γ-LiBO2, Mn atom occupying a Li lattice site (Mn_{Li}) / DD-RSH-CAM / (+/2+) double donor level above the valence band 2.14 eV / (+/2+) double donor level below the conduction band 9.55 eV / (2-/+) transition level above the valence band 9.39 eV / (2-/+) transition level below the conduction band 2.31 eV / (3-/2-) triple acceptor level above the valence band 10.72 eV / (3-/2-) triple acceptor level below the conduction band 0.97 eV
hexagonal La(0001)/trigonal SrZn2As2(10-11) stack, fit 3 / r2SCAN+rVV10 / shortest interfacial contact distance 2.91 angstrom / interfacial dipole energy 0.417 eV
Sc6AsP5 (C2/m) / DFT-HSE06 / calculated energy band gap 0.00 eV
FeSn(PO4)2 (P21/m), (001) surface, ending in O over P / r2SCAN+U / isotropic part of the surface stress tensor (positive for tension) 1.0 N/m
ZrO2 (P21/c), Sb_{i} migration, monoclinic, q=+5 / DFT-r2SCAN (remark: r2SCAN's barrier changed by -0.31 eV from the smaller supercell to the larger, so it may not be converged in the cell's size) / E_mig along [1 0 1] 2.33 eV / migration barrier ΔE_m in all three dimensions (upper limit) 2.75 eV
CaMgPO4F (C2/c) / DFT-r2SCAN / lowest Γ-point phonon frequency excluding acoustic modes (imaginary reported as negative) 36.89 cm⁻¹ / average electronic part of the relative permittivity 2.623 / directionally averaged long-wavelength refractive index 1.619; vs measured: refractive index = 1.594 (isokite, at 589 nm, monoclinic)
zinc-blende ZnSe (F-43m), Ti on Zn's site / DD-RSH-CAM / (+/2+) double donor level below the conduction band 2.92 eV
Mg14CoFeO16 (Pmmm) / r2SCAN+U / V_zz at the Co nucleus 10.8 ×10²¹ V/m² / EFG asymmetry (Co) 0.27 / magnitude of C_Q(Co) 110 MHz / Co NQR frequency ν_NQR (highest line) 23.3 MHz / V_zz at the Fe nucleus 19.0 ×10²¹ V/m² / EFG asymmetry (Fe) 0.02
Mn (R-3m), under biaxial strain of -2% in the (0001) plane / PET-OMAD-S (machine-learned potential) / cell volume per atom 10.1 Å3/atom; vs measured: unstrained Mn (I-43m): volume = 12.20 Å³/atom (diffraction)
TiPd4Au2 (C2/m) / DFT-r2SCAN / V_zz at the Ti nucleus 0.50 ×10²¹ V/m² / magnitude of C_Q(Ti) 2.97 MHz / Ti NQR frequency ν_NQR (highest line) 0.636 MHz
Sn on BeTe(001) / DFT-r2SCAN / interfacial energy 0.48 J m-2
KInZrCl6 (P-31c) / r2SCAN+rVV10 / V_zz at the K nucleus 1.01 ×10²¹ V/m² / EFG asymmetry (K) 0.00 / magnitude of C_Q(K) 1.48 MHz / K NQR frequency ν_NQR (highest line) 0.738 MHz / V_zz at the In nucleus 2.09 ×10²¹ V/m² / EFG asymmetry (In) 0.00
DyIr3Si2 (Imma) / DFT-r2SCAN / shear modulus μ 115 GPa / tensile modulus 294 GPa
CsNaTe (P4/nmm), Tm atom occupying a Na lattice site (Tm_{Na}) / r2SCAN+rVV10 with HSE06 band edges (remark: further charges may be stable; 4f levels left out) / (+/2+) double donor level above the valence band 1.92 eV / (+/2+) double donor level below the conduction band 0.97 eV
Li2EuSiSe4 (I-42m), (100) facet / DFT-r2SCAN / specific surface energy 0.40 J m-2
Ta2HfNbC2 (P-1) / DFT (LDA) (remark: doubtful: it includes the strain energy of another functional's geometry) / formation enthalpy -0.62 eV/atom